HSE predicts that the (211) surface of BiCu2O4 (space group I41/a) (ending in BiO over O, from the bulk band edges) has a surface ionization energy of 5.92 eV. HSE06+SOC gives Hg0.125Mg0.875Te/CdS0.0625Te0.9375, strained to CdTe (001) an electron barrier from the first layer into the second of -0.829 eV, a hole barrier from the first layer into the second of -0.455 eV, a theoretical first layer's gap of 2.456 eV and a theoretical second layer's gap of 1.172 eV. r2SCAN+D4 predicts that Ag-site Cu (site 2 of 2) in Al5Ag (space group P3m1) (1 of 8 replaced) has a density of states within about 0.4 eV of the Fermi level of 0.344 states/eV per atom. r²SCAN predicts that Ag2BaS2 (space group I4/mmm) has a vibrational free energy (50 K) of 20 meV/atom, a vibrational free energy (100 K) of 13 meV/atom, a vibrational free energy (200 K) of -17 meV/atom, a vibrational free energy (298 K) of -57 meV/atom, a vibrational free energy (600 K) of -226 meV/atom and a vibrational free energy (1000 K) of -509 meV/atom. r²SCAN gives Pd2Mg5Sr (space group Immm) a plasma frequency of 5.43 eV, a rms Fermi velocity of 7.05 ×10⁵ m/s, a resistivity times mean free path of 12.9 ×10⁻¹⁶ Ω m², a lowest plasma frequency of 5.03 eV, a highest plasma frequency of 5.70 eV and a resistivity times mean free path along best axis of 11.7 ×10⁻¹⁶ Ω m². r2SCAN+SOC gives C18H15Cl2NO3 (space group P-1) a valence spin splitting of 0.00 meV, a valence spin splitting coefficient α of 0.00 eV Å, a conduction spin splitting of 0.00 meV and a conduction spin splitting coefficient α of 0.00 eV Å. PET-OMat-S (machine-learned potential) gives ReFe3Gd4Si4 (space group I-42m) an elastic constant C44 of 34.52 GPa, a Poisson's ratio (Hill average) of 0.252, a longitudinal speed of sound in a polycrystal of 3.749 km/s, a transverse speed of sound in a polycrystal of 2.158 km/s and an elastic Debye temperature of 267.7 K. r²SCAN predicts that TaNaSiO5 (space group C2/c) has a field gradient Vzz (Na) of -1.55 ×10²¹ V/m², a field gradient's asymmetry (Na) of 0.93, a quadrupole coupling size (Na) of 3.89 MHz, a highest NQR line (Na) of 2.21 MHz, a field gradient Vzz (Ta) of -21.7 ×10²¹ V/m² and a field gradient's asymmetry (Ta) of 0.71. SevenNet-l3i5 (machine-learned potential) predicts that IrV2Te6 (space group C2/m) has a formation energy of -0.26 eV per atom. HSE gives TaO2 (space group P21/c) a theoretical smallest direct gap of 1.367 eV. Experiment gives TaO2 (P42/mnm) a band gap of 0.3 eV (film, spectroscopic ellipsometry). r2SCAN with HSE06 band edges gives interstitial H in triclinic WO3 (space group P-1) (in the growth that favours it most) a formation energy with Fermi level at valence band top (charge +1) of -2.46 eV and a formation energy with Fermi level at valence band top (charge 0) of 0.50 eV. r2SCAN+rVV10 gives C12H12N2O3 (space group P-1) a bulk over shear modulus of 2.45, a longitudinal sound speed of 4.09 km/s, a transverse sound speed of 2.10 km/s, a mean sound speed of 2.35 km/s, a Debye temperature of 338 K and a minimum lattice thermal conductivity of 1.1 W/(m K). r²SCAN gives Sr(BF4)3 (space group P63/m) a quadrupole coupling size (B) of 0.247 MHz and a highest NQR line (B) of 0.130 MHz. r2SCAN with HSE06 band edges predicts that Be on B's site in PrBO3 (space group Pnma) (in the growth that favours it most) has a formation energy with Fermi level in mid gap of 0.02 eV. r²SCAN predicts that Ba3Sr2Si2N6 (space group C2/c) has a rms displacement along one axis at 0 K (Ba) of 0.039 Å, a rms displacement along one axis at 0 K (Sr) of 0.041 Å, a rms displacement along one axis at 0 K (Si) of 0.042 Å and a rms displacement along one axis at 0 K (N) of 0.060 Å. r2SCAN+D3(BJ)+SOC predicts that corundum-type In2O3 (space group R-3c) (+1.5% (11-20) biaxial strain) has a theoretical band gap of 1.74 eV. In the lab, unstrained In2O3 (corundum type, R-3c) shows a band gap of 3.0 eV (approximate). r2SCAN+SOC gives free carriers (electrons) in alpha-BiB3O6 a Seebeck coefficient at 600 K (doping 1e+18 per cm³) of -649 μV/K, a Seebeck coefficient at 600 K (doping 1e+19 per cm³) of -451 μV/K, a Seebeck coefficient at 600 K (doping 1e+20 per cm³) of -259 μV/K and a Seebeck coefficient at 600 K (doping 1e+21 per cm³) of -110 μV/K. r2SCAN with HSE06 band edges gives H in an interstitial position in Ti2O9P2 (space group P-1) (Δμ at the growth limit of lowest defect ΔH_f) a formation energy with Fermi level at valence band top (charge +1) of -2.33 eV, a formation energy with Fermi level at valence band top (charge 0) of 1.16 eV and a formation energy with Fermi level at valence band top (charge -1) of 5.93 eV. r²SCAN predicts that ScIr2Ga2 (space group P4/mbm) has a site moments (Sc) of 0.21 μB. r²SCAN gives IrRu2YC (space group P4/mmm) (remark: metallic, and in good metals electrons carry most of the heat) a bulk over shear modulus of 1.75, a longitudinal sound speed of 6.06 km/s, a transverse sound speed of 3.45 km/s, a mean sound speed of 3.84 km/s, a Debye temperature of 471 K and a minimum lattice thermal conductivity of 1.2 W/(m K). r2SCAN+SOC predicts that perovskite-type TaRbO3 (at the lattice parameters of KTaO3) (remark: doubtful) has a hole mass (harmonic mean over directions) of 1.414 m_e. r2SCAN+rVV10 gives WNiCu2S5 (space group P3) (remark: the magnetic order is undecided) a magnetic moment of 0.05 μB per atom. r²SCAN gives LuCu2O4 (space group C2/c) (at 300 K) a median free path (heat carriers) of 100 nm, a median speed (heat carriers) of 2.9 km/s and a median lifetime (heat carriers) of 29 ps. r²SCAN predicts that GaIrTi (space group P-62m) has a shear modulus of 92.1 GPa, a Young's modulus of 240 GPa, a Poisson ratio of 0.30, a density of 11.4 g/cm³, a hydrostatic bulk modulus of 198 GPa and a universal anisotropy index of 0.12.